Q: What does HSE06 give for monoclinic C2H5ClN4 [P21/c]?
A: The theoretical band gap Eg is 5.6 eV.

Q: What does LDA give for tetragonal Cd4HgS5 [I-4m2]?
A: The lowest q = 0 optical phonon frequency ν_opt (minus sign if imaginary) is 25.16 cm-1.

Q: What does PBEsol give for Sr_Te^0 in monoclinic SrTeO4 [C2/c] (24-atom cell) (remark: doubtful: two programs disagree under PBEsol)?
A: The largest on-site spin moment is 0.610 Bohr magnetons.

Q: What does r2SCAN+rVV10 give for triclinic C7H6Cl2O3S [P-1]?
A: The elastic tensor component C45 is 3.2 GPa, the elastic tensor component C46 is -1.3 GPa and the elastic tensor component C56 is -0.4 GPa.

Task: estimate the r2SCAN+rVV10 result for ZnSnAs2(100) [I-42d] deposited on MgSiAs2(001) [I-42d].
Answer: smallest atom-to-atom distance between the two slabs 2.36 Å

Q: What does PBEsol give for cubic NbAgCo4 [F-43m]?
A: The lowest q = 0 optical phonon frequency ν_opt (minus sign if imaginary) is 136.8 cm-1.

Q: What does r2SCAN give for byströmite (MgSb2O6)?
A: The highest principal lattice thermal conductivity (LTC) at 300 K from an r2SCAN phonon BTE calculation is 33.09 W/(m·K).

Task: estimate the r2SCAN+rVV10 result for CaI2·2H2O [C2/m].
Answer: root-mean-square displacement of Ca along one axis at 0 K 0.060 Å, root-mean-square displacement of O along one axis at 0 K 0.093 Å, root-mean-square displacement of H along one axis at 0 K 0.178 Å and root-mean-square displacement of I along one axis at 0 K 0.053 Å

Task: estimate the r2SCAN + SOC result for rhombohedral Cs6SrBr8 [R-3].
Answer: VB spin splitting 0.00 meV, valence-band spin-splitting strength αv 0.00 eV Å, energy separation of the spin-split conduction bands 0.00 meV and conduction-band spin-splitting coefficient α 0.00 eV Å

Task: estimate the r2SCAN result for the monoclinic Y2PdGa(001) surface [P21/m] (Y termination above Ga).
Answer: outward relaxation of surface Y atoms relative to the slab center -0.12 Å

Task: estimate the r2SCAN result for tetragonal TiPdCd [P4/nmm].
Answer: Pd quadrupolar coupling constant CQ (absolute value) 100 MHz and highest zero-field quadrupole resonance frequency of the Pd nuclei 30.0 MHz

Task: estimate the r2SCAN result for La_Ta in M-YTaO4 [C2/c] (1 in 8).
Answer: theoretical largest energy gap near the Fermi level 3.517 eV and theoretical HOMO-LUMO gap 0.776 eV
When undoped YTaO4 (C2/c) is measured, the band gap is 5.0 eV (transmittance).

Task: estimate the r2SCAN result for cubic Pd3Ag [Pm-3m].
Answer: ħω_p (intraband, unscreened) 6.47 eV, lowest-energy plasmon 7.36 eV, −ε′/ε″ (633 nm) 0.61, total solar absorptance of an opaque surface 30 %, daylight transmission at 10 nm thickness 26 % and average imaginary part of the interband relative permittivity (800–2500 nm) 30

Q: What does HSE06 give for tetragonal LiZnPdF6 [P42nm]?
A: The maximum absolute site-projected moment within Pd spheres is 0.62 Bohr magnetons.

Task: estimate the HSE06 result for the F_i–B_Si pair in α-quartz SiO2 [P3221] (remark: B_Si–F_i can rearrange into a lower defect).
Answer: total magnetic moment in charge state -1 1 Bohr magnetons

Task: estimate the r2SCAN+rVV10 result for orthorhombic KAs [P212121].
Answer: shear modulus 9.5 GPa, Young's modulus (Y) 24.6 GPa, Poisson ratio (ν) 0.30, ρ 3.11 g/cm³, K 20.0 GPa and universal anisotropy index (5G_V/GR + KV/KR − 6) 0.93

Q: What does r2SCAN+rVV10 with HSE06 band edges give for Pnma FeB(110) on R-3m RbYS2(10-14) (remark: this method failed a lab check: a barrier's change between two metals on one substrate)?
A: The electron Schottky barrier is 1.29 eV and the hole Schottky barrier is 1.93 eV.

Task: estimate the r2SCAN result for trigonal TaOsAgO6 [P312] (+2% biaxial strain in the (0001) plane).
Answer: theoretical band gap Eg 0.0 eV

Q: What does HSE06 give for Ti_Mo in molybdenite (MoS2) [P63/mmc] (remark: shallow levels aren't counted)?
A: The maximum stable defect charge q is 0 e and the lowest stable charge state is -2 e.

Task: estimate the r2SCAN+rVV10 result for a-Ge48Te52 (remark: a learned potential made the glass).
Answer: harmonic phonon specific heat at 500 K 0.244 J/g·K and harmonic phonon specific heat at 600 K 0.244 J/g·K

Q: What does r2SCAN give for tetragonal La2Rh4NiPtB2 [I4/mmm]?
A: The mean density of states in a window of roughly ±0.4 eV centred on EF is 0.205 states/eV per atom, the highest phonon frequency at q = 0 for the cell used in the calculation is 608.4 cm-1 and the mixing energy relative to LaRh2PtB and LaRh2NiB in the P4/mmm structure is -1.709 meV per atom.

Q: What does r2SCAN give for rhombohedral Ca3LaIn4 [R-3m]?
A: The ratio of absorption cross-section to particle volume for a small sphere suspended in water at wavelengths of 400 to 700 nm is 19 μm²/μm³ and the ratio of absorption cross-section to particle volume for a small sphere suspended in water at wavelengths of 700 to 1350 nm is 6.4 μm²/μm³.

Q: What does r2SCAN give for monoclinic NaGaCr2O8 [C2/m]?
A: The bandgap pressure coefficient αP is 9.1 meV/GPa, the theoretical change in band gap per unit volumetric strain is -0.34 eV, the theoretical rate of change of the minimum vertical gap with the natural logarithm of volume is -0.08 eV and the K is 37.1 GPa.

Q: What does r2SCAN+rVV10 give for triclinic Cs2Hg3Ge2S8 [P-1]?
A: The elastic tensor component C24 is -4.2 GPa, the elastic tensor component C25 is -0.9 GPa, the elastic tensor component C26 is -4.4 GPa, the elastic tensor component C34 is 6.1 GPa, the elastic tensor component C35 is 0.6 GPa and the elastic tensor component C36 is 1.0 GPa.